DFT results

C4H18Cl3GdN6O8 (space group C2/c) / r2SCAN+rVV10 / spontaneous magnetization 0.20 T
BiTlP2S6 (space group P2_1) / r²SCAN (remark: signs depend on the cell's orientation) / electro-optic tensor element r22 23.1 pm/V / electro-optic tensor element r61 8.31 pm/V / electro-optic tensor element r12 7.97 pm/V / electro-optic tensor element r52 -4.92 pm/V / electro-optic tensor element r41 -2.81 pm/V / electro-optic tensor element r63 -1.50 pm/V
ω-Ta (space group P6/mmm) / PET-OMat-S (machine-learned potential) / cell volume per atom 19 Å³ per atom [experimental value: Ta (P-421m): volume = 18.41 Å³/atom (diffraction)]
Zn6Au2Sr (space group P4/mmm) / r²SCAN / g(EF) 0.27 per eV per atom
InPS4 (space group C2/m) / r2SCAN+rVV10 / m* of holes at 17° from the normal to (100) 0.68 m_e / m*h,b 1.1 m_e / hole effective mass at 17° from the c axis 3.3 m_e
In2Pd3Ca (space group P6_3/mmc) / r²SCAN / unscreened free-electron (Drude) plasma energy 5.61 eV / lowest unscreened intraband plasma energy over electric-field directions 4.43 eV / energy of the lowest-lying plasmon 10.88 eV / localized surface plasmon resonance quality factor −ε1/ε2 at 633 nm 1.3 / solar absorptance αs (opaque) 31 % / luminous transmittance of a 10 nm thick film 49 %
CrAgP2S6 (space group P2/c), uniaxial strain ∥ [001]: +2.4% / HSE06 (remark: not the ground state; doubtful: the step to a band edge, which was taken from another method's bands, may not hold here) / theoretical band gap Eg 2.0 eV [experimental value: unstrained CrAgP2S6 (P2/c): optical gap = 1.32 eV (300 K, absorption onset from transmission and reflection)]
C10H16Br4Se (space group C2/c) / r2SCAN+rVV10 / ΔHf -0.1 eV atom⁻¹
CuPd2W (space group R3m) / r²SCAN / average net Bader charge per W atom 0.57 e / average net Bader charge per Pd atom -0.35 e / average net Bader charge per Cu atom 0.14 e
PdNiMgO4 (space group Imma) / r2SCAN+U / largest spin magnetic moment in an atom-centered sphere 1.69 Bohr magnetons / relative energy of the lowest-lying non-altermagnetic spin structure (lowest altermagnet taken as zero) -9.8 meV per magnetic atom
(001) AlNi2Si surface (space group P2_1), spin polarization neglected / r²SCAN / specific surface energy 1.7 J/m²
Sn2Ga3RhScY2 (space group Amm2) / r²SCAN / Ga 4s PDOS per atom integrated over occupied states 1.1 / occupied Ga 4s band centre relative to EF -7.01 eV / Ga 4p PDOS per atom integrated over occupied states 2.2 / occupied Ga 4p band centre relative to EF -3.64 eV / Sn 5s PDOS per atom integrated over occupied states 1.3 / occupied Sn 5s band centre relative to EF -8.14 eV
BeZnTe2 (space group Pmn2_1), holes / r2SCAN with spin–orbit coupling / maximum PF/τ at 300 K with a Seebeck coefficient of at least 100 μV/K in magnitude 2.8 ×10¹⁰ W/(m K² s) / maximum PF/τ at 600 K with a Seebeck coefficient of at least 100 μV/K in magnitude 12 ×10¹⁰ W/(m K² s)
CrSeBr (space group Pmmn) / LDA / lowest q = 0 optical phonon frequency ν_opt (minus sign if imaginary) 67.47 1/cm
Al2Pd2MgCa (space group P-3m1) / MS2 / electronic density of states near the Fermi level (within about 0.2 eV) 0.404 states/eV per atom
V2Er5O12 (space group P-1) / r2SCAN+U (remark: 4f levels left out) / E above hull 7 meV/atom / ρ 8.03 g/cm^3 / net magnetic moment excluding 4f moments 0.00 μB per formula unit
MgHg2CdS4 (space group I-42m) / r2SCAN+rVV10 and r2SCAN / peak center of the strongest Raman line 55 1/cm / strongest Raman peak area as % of total spectral area 36 / absolute Raman efficiency of the dominant peak 630 ×10⁻⁹ per cm per sr / summed Raman efficiency ΣS_i (all peaks) 1700 ×10⁻⁹ per cm per sr / ⟨ε∞⟩ 6.24
BaAg2Cs2Cl6 (space group C2/m) / r2SCAN+rVV10 / cell volume per atom 34 Å³ per atom
In3AgRh2Y3 (space group P31m) / r²SCAN / electronic density of states near the Fermi level (within about 0.4 eV) 0.583 states/eV per atom
Sc2ZnSb (space group Amm2), 121Sb Mössbauer spectrum / r²SCAN / Sb isomer shift δ (vs. InSb) 1.75 mm/s / electric quadrupole interaction parameter eQV_zz for antimony 3.34 mm/s / Vzz(Sb) -7.63 ×10²¹ V/m² / antimony electric field gradient (EFG) asymmetry parameter 0.71
Cu2UP2 (space group P-3m1) / r²SCAN / magnetic moment per atom 0.0 μ_B/atom
In6Zr5 (space group Immm) / r²SCAN / unscreened free-electron (Drude) plasma energy 2.67 eV / lowest unscreened intraband plasma energy over electric-field directions 1.88 eV / energy of the lowest-lying plasmon 14.06 eV / solar absorptance αs (opaque) 43 % / luminous transmittance of a 10 nm thick film 24 % / spectral width of the hyperbolic regime 0.00 eV
BaSrRhO3 (space group C2/m) / r²SCAN / ρ 6.44 g/cm^3
NH4NaNi3(P2O7)2·2H2O (space group C2/c) / r2SCAN+U / density of states effective mass for electrons 31 m_e / effective density of states in the conduction band at 300 K 4.3e+21 cm⁻³ / gap to the next-higher conduction band in the same spin channel 0.00 eV / mh* 27 m_e / valence band DOS mass 14 m_e / valence band effective density of states Nv at 300 K 1.3e+21 cm⁻³
tetragonal ZnF2(110)/tetragonal CdGeAs2(101) heterojunction / r2SCAN+rVV10 with HSE06 band edges / ΔEv (film relative to the substrate) -4.93 eV / ΔEc (film relative to the substrate) 0.768 eV
ScSe (space group Cmcm) / r2SCAN+rVV10 / luminous transmittance of a 10 nm thick film 72 % / spectral width of the hyperbolic regime 0.12 eV / average imaginary part of the interband relative permittivity (800–2500 nm) 14
Mg3SnO (space group Pm-3m) / rMS-RPBEl / theoretical band gap Eg 0.0 eV
AuTa (space group P4/nmm) / PBEsol (remark: without LO-TO splitting) / highest optical phonon frequency at Γ 183 1/cm
6H-SiC (space group P63mc), Y on Si's site / the study of a defect (r2SCAN, along one configuration coordinate) / full width at half-maximum (FWHM) of the defect-related PL band at 300 K 0.45 eV / Huang-Rhys factor of the defect 5.4
AcLa3H8 (space group Pm-3m) / r²SCAN / g(EF) 0.30 per eV per atom
VK4P2S9 (space group Pna2_1) / r2SCAN+rVV10 / valence band effective density of states Nv at 300 K 4.4e+19 cm⁻³ / E(VB) − E(VB−1) in the spin channel of the valence-band maximum 0.00 eV / depth of the opposite-spin valence-band top below the VBM 0.00 eV
Al2Ba2As3 (space group C2/m) / r2SCAN+rVV10 / incompressibility 43 GPa